{"formula": "ordered Sr0.2Ca0.8O (010) surface", "sg": "C2/m", "case": "3.4 Å film", "xc": "r²SCAN", "calculated energy band gap [eV]": 2.69}
{"formula": "Ni2SrGe", "sg": "P6_3/mmc", "case": "neutral antisite Ge on the Ni sublattice (GeNi), 32-atom cell, from the pure elements", "xc": "HSE", "remark": "doubtful: it includes the strain energy of another functional's geometry", "E_f [eV]": 0.18}
{"formula": "CeNI", "case": "sheet", "xc": "GGA-PBEsol", "conduction band minimum below the vacuum level [eV]": 4.72}
{"formula": "TmOs2Si2", "sg": "I4/mmm", "xc": "r²SCAN", "G [GPa]": 88.6, "E [GPa]": 229, "Poisson's coefficient ν": 0.29, "mass per unit volume [g/cm3]": 12.3, "inverse volume compressibility [GPa]": 186, "elastic anisotropy index Aᵁ": 0.16}
{"formula": "ScAcTeO6", "sg": "P312", "xc": "PBEsol+D3(BJ)", "effective mass of electrons [m_0]": 0.53}
{"formula": "RbTlS", "sg": "C2/m", "case": "neutral Rb vacancy, 36-atom cell", "xc": "r²SCAN", "mean outward relaxation of the nearest neighbours around the defect [angstrom]": 0.298, "greatest distance moved by any host atom [angstrom]": 0.490}
{"formula": "P2Te4O13", "sg": "P2_1/c", "xc": "r2SCAN with spin–orbit coupling", "r2SCAN+SOC band gap [eV]": 3.61}
{"formula": "FeB-type zirconium monogermanide", "xc": "G0W0 from HSE06 with spin-orbit coupling", "E_inv (G0W0, negative for inverted bands) [eV]": -0.97, "G0W0 class margin [eV]": 0.97}
{"formula": "InCuGeSe4", "sg": "I-4", "case": "Sn atom occupying an In lattice site (SnIn)", "xc": "HSE", "charge-state transition level (+1/0) referenced to the VBM [eV]": 1.39, "charge-state transition level (+1/0) under the CBM [eV]": 0.35, "charge-state transition level (0/−1) referenced to the VBM [eV]": 1.51, "charge-state transition level (0/−1) under the CBM [eV]": 0.23}
{"formula": "Fe3KCl8", "sg": "C2/m", "xc": "r2SCAN+U+rVV10", "Vzz at the K nucleus [×10²¹ V/m²]": -1.74, "EFG asymmetry parameter η at the K site": 0.05, "magnitude of CQ(K) [MHz]": 2.54, "highest K NQR frequency [MHz]": 1.27}
{"formula": "Ga2Ni2La3 (210) surface", "sg": "Pbcm", "case": "no spin", "xc": "r²SCAN", "surface energy γ [J/m^2]": 1.01}
{"formula": "MgSr2H6", "sg": "P-3m1", "case": "antisite Mg on the Sr sublattice (MgSr), in equilibrium with the phases into which the crystal would decompose", "xc": "r2SCAN with HSE06 band edges", "defect formation energy at mid-gap [eV]": 1.11}
{"formula": "Al3TaTi2", "sg": "Cmmm", "xc": "HISS", "cell volume per atom [Å³/atom]": 16.1}
{"formula": "Ti2VPd", "sg": "P4/mmm", "case": "(101) surface, ending in V over Ti", "xc": "r²SCAN", "electron work function [eV]": 3.55}
{"formula": "LiNbO3-type zinc metatitanate", "xc": "r2SCAN+D3(BJ)-ATM", "lowest ω_opt(Γ) (< 0 if imaginary) [cm⁻¹]": 128.8, "mean electronic dielectric constant ε∞": 5.536, "static refractive index n(0) averaged over directions": 2.353, "birefringence Δn (ne − no)": -0.140}
{"formula": "Ti4Sr4O11", "sg": "Pmm2", "case": "neutral O vacancy (VO) (site 5 of 5), 38-atom cell", "xc": "optB88-vdW", "remark": "doubtful", "total spin magnetic moment of the cell [μ_B]": 2.505}
{"formula": "Sn(IO3)4", "sg": "P-1", "xc": "r2SCAN+rVV10", "calculated energy band gap [eV]": 3.33, "experimental value": "band gap 3.96 eV"}
{"formula": "wurtzite GaN", "sg": "P63mc", "case": "vacancy of Ga next to interstitial F", "xc": "HSE", "remark": "v_Ga–F_i can rearrange into a lower defect; F_i can rearrange into a lower defect", "pairing energy for V_Ga⁰ + F_i⁺¹ -> (V_Ga–F_i)⁺¹ (energy released on pairing) [eV]": 3.30, "pairing energy for V_Ga⁰ + F_i⁻¹ -> (V_Ga–F_i)⁻¹ (energy released on pairing) [eV]": 2.07, "pairing energy for V_Ga⁻¹ + F_i⁻¹ -> (V_Ga–F_i)⁻² (energy released on pairing) [eV]": 1.52}
{"formula": "Bi2Pb2Te4S", "sg": "P-3m1", "xc": "r2SCAN+rVV10", "cell volume per atom [Å³/atom]": 32.8}
{"formula": "Cs2RbMgBr5", "sg": "Immm", "xc": "r2SCAN+rVV10", "hole eff. mass (b direction) [m_0]": 0.67, "effective mass of holes in the a direction [m_0]": 18}
{"formula": "FeYB4", "sg": "Pbam", "xc": "r²SCAN", "occupation n_4d per Y atom": 2.0, "band center ε_4d − EF of occupied Y states [eV]": -4.23, "occupation n_3d per Fe atom": 6.7, "band center ε_3d − EF of occupied Fe states [eV]": -2.51, "occupation n_2p per B atom": 2.5, "band center ε_2p − EF of occupied B states [eV]": -4.53}
{"formula": "CuSbS", "sg": "Pnma", "case": "121Sb Mössbauer spectrum", "xc": "r²SCAN", "Sb IS vs. InSb [mm/s]": -1.99, "Sb quadrupole coupling constant [mm/s]": -11.08, "Vzz at the Sb nucleus [×10²¹ V/m²]": 25.3, "EFG asymmetry parameter η at the Sb site": 0.67}
{"formula": "HgSr5Si2", "sg": "I4/mcm", "xc": "r²SCAN", "mass per unit volume [g/cm3]": 4.21, "energy above the convex hull of competing phases [meV atom⁻¹]": 21, "atomization energy per atom [eV atom⁻¹]": 2.82, "N(EF) [per eV per atom]": 0.73}
{"formula": "GaMg2NaO4", "sg": "I-42m", "xc": "MACE-MPA-0 (machine-learned potential)", "stiffness matrix element C44 [GPa]": 66.99, "isotropic Poisson ratio (VRH)": 0.327, "longitudinal sound velocity vl (polycrystalline) [km/s]": 6.503, "polycrystalline transverse sound velocity [km/s]": 3.301, "Debye temperature ΘD from the average sound velocity [K]": 470.5}
{"formula": "Ni5Fe2 (11-20) surface", "sg": "R-3m", "case": "3.7 Å film", "xc": "GGA-PBEsol", "N(E) within ~0.2 eV of EF [states/eV per atom]": 1.355, "spin polarization around the Fermi energy [%]": -76.26, "maximum site-projected spin moment [μ_B]": 2.912}
{"formula": "CaAuZn2Si", "sg": "I4mm", "case": "-1.2% uniaxial strain along [100]", "xc": "GGA-PBEsol", "remark": "without LO-TO splitting", "highest phonon wavenumber at q = 0 (without LO–TO splitting) [cm⁻¹]": 342}
{"formula": "LuNiO3", "sg": "P21/c", "xc": "r2SCAN+U", "remark": "without scattering by spins", "a-axis lattice thermal conductivity κ_lat at 300 K (r2SCAN+U, phonon BTE) [W/(m K)]": 5.85, "b-axis lattice thermal conductivity κl at T = 300 K from Boltzmann transport theory at the r²SCAN+U level [W/(m K)]": 6.81, "κL along c at 300 K (r2SCAN+U, phonon BTE) [W/(m K)]": 5.98, "largest principal value of the r2SCAN+U BTE lattice thermal conductivity tensor at 300 K [W/(m K)]": 6.81, "average lattice thermal conductivity of the isotopically pure crystal at 300 K (BTE, r2SCAN+U) [W/(m K)]": 6.31}
{"formula": "amorphous Si0.52Y0.42Al0.06O1.46N0.2", "xc": "r²SCAN", "remark": "a learned potential made the glass", "ΔEf [eV atom⁻¹]": -3.062}
{"formula": "amorphous Si0.67Al0.33O0.94N0.6", "xc": "r2SCAN+rVV10", "remark": "a learned potential made the glass; this method failed its lab check; its conductivities tend to be low", "thermal conductivity at 100 K from Allen-Feldman theory [W/(m K)]": 0.484, "thermal conductivity at 150 K from Allen-Feldman theory [W/(m K)]": 0.752, "thermal conductivity at 200 K from Allen-Feldman theory [W/(m K)]": 0.954, "thermal conductivity at 250 K from Allen-Feldman theory [W/(m K)]": 1.10, "thermal conductivity at 400 K from Allen-Feldman theory [W/(m K)]": 1.37, "thermal conductivity at 500 K from Allen-Feldman theory [W/(m K)]": 1.46}
{"formula": "IrNiY2B2N2", "sg": "P-4m2", "xc": "r²SCAN", "cell volume per atom [Å³/atom]": 12.0}
{"formula": "Sr3Al2As4", "sg": "C2/c", "case": "Al on As's site, site 8f at 0.12 0.32 0.02, in the growth that favours it most", "xc": "r2SCAN+rVV10 with HSE06 band edges", "formation energy at the VBM for charge state -2 [eV]": 4.37}
{"formula": "Ga4SrO7", "sg": "C2/c", "xc": "r²SCAN", "per-axis rms displacement of Sr atoms from equilibrium at 0 K [angstrom]": 0.042, "per-axis rms displacement of Ga atoms from equilibrium at 0 K [angstrom]": 0.038, "per-axis rms displacement of O atoms from equilibrium at 0 K [angstrom]": 0.059}